C15 TaV2 (Fd-3m); revPBE; bulk elastic modulus 190 GPa; vs expt.: bulk modulus 194 GPa (C15, 298 K)
C26H22CuN4O10 (P-1); r²SCAN+rVV10; bulk elastic modulus 14 GPa
Ba3P4O13 (barium tetraphosphate) (P1); DFT (r2SCAN); bulk elastic modulus 54 GPa
Zr5Ni3 (P4/mmm); EAM (force field); bulk elastic modulus 118 GPa
AgAuTe4 (P2/c); PBE+D3; bulk elastic modulus 40 GPa; vs expt.: bulk modulus 41.1 GPa (low-pressure monoclinic P2/c, single crystal, 300 K, high-pressure XRD)
InCa6O8 (Fm-3m); DFT (r2SCAN); bulk elastic modulus 105 GPa
InSrBa2 (I-4); PET-OMat-S (machine-learned potential); bulk elastic modulus 14 GPa
Cu2Na2Si4O11 (P-1); DFT (r2SCAN); bulk elastic modulus 63 GPa
Ag4Rb2S3 (C2/m); DFT (r2SCAN); bulk elastic modulus 36 GPa
C5H10BrN3O (P-1); r²SCAN+rVV10; bulk elastic modulus 14 GPa
AgNbHf (P4/nmm); DFT (r2SCAN); bulk elastic modulus 138 GPa
BiNi4Sb12 (Im-3); DFT (r2SCAN); bulk elastic modulus 81 GPa
ScGeTaO6 (P42nm); DFT-PBEsol; bulk elastic modulus 215 GPa
Ti4C2PS (P-6m2); DFT (r2SCAN); bulk elastic modulus 192 GPa
Cu2BiO4 (I41/a); DFT (r2SCAN); bulk elastic modulus 157 GPa
Sn2PbPo3 (I4/mmm); r²SCAN+rVV10; bulk elastic modulus 44 GPa
CoTi4Sb2 (I4/mcm); r²SCAN+rVV10; bulk elastic modulus 99 GPa
Ta3Ga2C (P4132); DFT (r2SCAN); bulk elastic modulus 220 GPa
Ag3Lu2Ba (P4/mmm); PET-OMat-S (machine-learned potential); bulk elastic modulus 46 GPa
Ga4Ti8C3N (P-3m1); DFT (r2SCAN); bulk elastic modulus 155 GPa
Cr2ScTe4 (C2/m); r²SCAN+rVV10; bulk elastic modulus 53 GPa
Al5PdRhCa (Imm2); DFT (r2SCAN); bulk elastic modulus 88 GPa
Na8Sn (I4/mmm); DFT (r2SCAN); bulk elastic modulus 11 GPa
Ga2CuRh3 (P-3m1); DFT (r2SCAN); bulk elastic modulus 214 GPa